DFT results

Compound  Symmetry  System  Theory  Result  lab value
WMoN2  P6_3/mmc, No. 194  V_N^{0} defect, 32-atom cell  DFT (r2SCAN)  average DOS within approximately ±0.4 eV of the Fermi level 0.363 states/eV per atom  -
B2 ruthenium aluminide  -  -  DFT (PBEsol)  average DOS within approximately ±0.4 eV of the Fermi level 0.739 states/eV per atom; Voigt–Reuss–Hill shear modulus 114.7 GPa; Young's modulus (Voigt–Reuss–Hill average) 293.3 GPa; elastic modulus C11 338.4 GPa; elastic modulus C12 162.0 GPa; elastic modulus C44 136.7 GPa  shear modulus 106 GPa (polycrystal, experimental column of Table 8), Young's modulus 267 GPa